DFT results

With DFT-r2SCAN, we obtain for the (0001) facet of Sc₈CO₃N₃ (space group R3̄m, no. 166) (top layer 3 Sc, then CO₃) a work function Φ of 4.20 eV.

With DFT-r2SCAN, we obtain for ZrTi₂Bi (space group Cmcm, no. 63) a Zr 4d partial density of states at the Fermi level per eV per Zr atom of 0.86, a Ti 3d partial density of states at the Fermi level per eV per Ti atom of 0.49, a Bi 6s partial density of states at the Fermi level per eV per Bi atom of 0.003 and a Bi 6p partial density of states at the Fermi level per eV per Bi atom of 0.066.

Calculations on Cs₂TcO₄ (space group Pnma, no. 62) with DFT-r2SCAN yield a Curie–Weiss θ of -2.4 K.

With DFT-r2SCAN, we obtain for TbNi₂P₂ (space group I4/mmm, no. 139) a V_zz at the Ni nucleus of 1.28 ×10²¹ V/m², a nickel electric field gradient (EFG) asymmetry parameter of 0.00, a Ni quadrupolar coupling magnitude of 5.00 MHz, a maximum nickel nuclear quadrupole resonance (NQR) frequency of 2.50 MHz, a V_zz at the P nucleus of 6.45 ×10²¹ V/m² and a phosphorus electric field gradient (EFG) asymmetry parameter of 0.00.

With DFT-r2SCAN, we obtain for the (101̄0) facet of AgMgAlF₆ (space group P3̄1c, no. 163) (top layer half a plane of Ag, then 2 F) a mean tensile surface stress (τ_11 + τ_22)/2 of -0.4 N/m.

With PET-OMat-S (machine-learned potential), we obtain for TiNb2TaC4 (space group Pmm2) a min. optical phonon freq. at Γ (imag. as negative) of 108.0 cm^-1.

With r2SCAN+rVV10, we obtain for Fm3̄m Al(110) grown on Cmc2₁ HfGeTe₄(010) a shortest nearest-neighbor distance across the interface of 2.57 Å and an interfacial dipole shift of -0.532 eV.

With r2SCAN+rVV10, we obtain for TlCuUTe3 (space group Cmcm) a V_zz at the Tl nucleus of -4.03 ×10²¹ V/m², a thallium electric field gradient (EFG) asymmetry parameter of 0.49, a V_zz at the Cu nucleus of -0.50 ×10²¹ V/m², a copper electric field gradient (EFG) asymmetry parameter of 0.17, a Cu quadrupolar coupling magnitude of 2.69 MHz and a maximum copper nuclear quadrupole resonance (NQR) frequency of 1.35 MHz.

With DFT-r2SCAN, we obtain for Pd₁₂AgSn₃ (space group P4/mmm, no. 123) an average net Bader charge per Pd atom of -0.23 e, an average net Bader charge per Ag atom of 0.15 e and an average net Bader charge per Sn atom of 0.89 e.

Calculations on KCuPO₄·H₂O (space group P2₁/c, no. 14) with DFT-r2SCAN yield a volume per atom of 11.9 A^3/atom. In experiments on it, the volume is 11.99 Å³/atom (diffraction).

With DFT-r2SCAN, we obtain for LaPd4As2 (space group P42/mnm) an As quadrupolar coupling magnitude of 108 MHz and a maximum arsenic nuclear quadrupole resonance (NQR) frequency of 58.0 MHz.

With r2SCAN+rVV10, we obtain for orthorhombic tantalum nickel selenide a N(E_F) including spin-orbit coupling of 0.18 per eV per atom.